Computed values

When Rh5Ru4 (space group I4/mmm, tetragonal) is calculated with r2SCAN with the coupling to phonons, the Sommerfeld coefficient γ in r2SCAN, with any correction for spin-orbit coupling is 28.68 mJ/(mol K²).
We ran DFT (r2SCAN) on CaIr2Ti (space group P4/mmm, tetragonal) and found that its reflectance (450 nm) is 55 %, its reflectance (550 nm) is 49 %, its reflectance (633 nm) is 46 % and its reflectance (650 nm) is 46 %.
When RhAsTe (space group P213) is calculated with DFT (r2SCAN), the net magnetic moment is 0.00 μB/atom.
When ordered Ba0.2Ca0.8Mg (space group P4/mmm, tetragonal) is calculated with DFT (r2SCAN), the mean Bader basin volume (Ba) is 35.2 Å³, the mean Bader basin volume (Ca) is 18.6 Å³ and the mean Bader basin volume (Mg) is 44.6 Å³.
We ran DFT (r2SCAN) on HfNi4Sc3 (space group I4/mmm, tetragonal) and found that its field gradient Vzz (Ni) is -0.15 ×10²¹ V/m², its field gradient's asymmetry (Ni) is 0.42, its quadrupole coupling size (Ni) is 0.578 MHz and its highest NQR line (Ni) is 0.297 MHz.
We ran r2SCAN+D3(BJ) on C9H5N (space group P-1, triclinic) (1.5 GPa) and found that its volume is 9.7 Å³/atom. When C9H5N (P-1) at ambient pressure is measured, the volume is 11.57 Å³/atom (173 K, diffraction).
We ran DFT (r2SCAN) on AuCu4 (space group I4/m, tetragonal) and found that its elastic constant (C11) is 209 GPa, its elastic constant (C12) is 123 GPa, its elastic constant (C13) is 149 GPa, its elastic constant (C33) is 188 GPa, its elastic constant (C44) is 72.7 GPa and its elastic constant (C66) is 42.2 GPa.
When TaS2 (tantalum disulfide) (space group R-3m, rhombohedral) (uniaxially strained by -2% along [11-20]) is calculated with BEEF-vdW, the density of states within about 0.2 eV of the Fermi level is 0.512 states/eV per atom, the mean Fermi velocity is 5.077 10⁵ m/s, the energy relative to the unstrained cell is 3.906 meV/atom and the uniaxial stress, positive in tension is -2.940 GPa.
When TiNbF6 (space group I4/mmm) is calculated with r2SCAN+U shifted to the HSE06 gap, the direct absorption at 589 nm is 0.00 per μm and the efficiency of an ideal solar cell 0.5 μm thick by direct absorption is 18.6 %.
We ran DFT (r2SCAN) on Ag3Ca2O6Ru (space group C2/m, monoclinic) (temp. 600 K) and found that its lattice thermal conductivity within one 100 nm grain (a) is 2.3 W/(m K), its lattice thermal conductivity within one 100 nm grain (b) is 2.2 W/(m K) and its lattice thermal conductivity within one 100 nm grain (c) is 3.0 W/(m K).
We ran DFT (r2SCAN) on AgZrSe2 (space group P-3m1) and found that its density of states within about 0.2 eV of the Fermi level is 0.451 states/eV per atom, its mean Fermi velocity is 4.767 10⁵ m/s, its Drude plasma energy (mean over directions) is 3.758 eV, its Drude plasma energy (in the basal plane) is 4.464 eV, its Drude plasma energy (along c) is 1.582 eV and its resistivity times mean free path, ρλ (mean over directions) is 18.48 10⁻¹⁶ Ω m².
When RbIO3 (space group R3m) is calculated with DD-RSH-CAM, the calculated band gap is 5.71 eV. As measured, RbIO3 (R3m) has a band gap of 4.0 eV (powder).
When Ag4Au (space group C2/m, monoclinic) is calculated with DFT (r2SCAN), the mean Bader charge (Ag) is 0.08 e and the mean Bader charge (Au) is -0.30 e.
When BaCo8P4 (space group I4/m) is calculated with DFT (r2SCAN), the mean Bader basin volume (Ba) is 23.4 Å³, the mean Bader basin volume (Co) is 10.8 Å³ and the mean Bader basin volume (P) is 15.5 Å³.
We ran DFT-PBEsol on CrFeIr6 (space group P4/mmm, tetragonal) (1/1 superlattice) and found that its density of states within about 0.4 eV of the Fermi level is 0.953 states/eV per atom, its spin polarisation near the Fermi level is 7.06 %, its largest spin moment on one atom is 2.634 μB and its orbital moment of the most magnetic element is 0.122 μB.
We ran r2SCAN+rVV10 on Cl6KMgSc (space group P-31c, trigonal) and found that its electron density of states mass is 18 m_e, its effective density of conduction states at 300 K is 2e+21 per cm³, its distance to the next conduction band is 0.00 eV, its hole mass is 6.0 m_e, its hole density of states mass is 9.8 m_e and its effective density of valence states at 300 K is 7.7e+20 per cm³.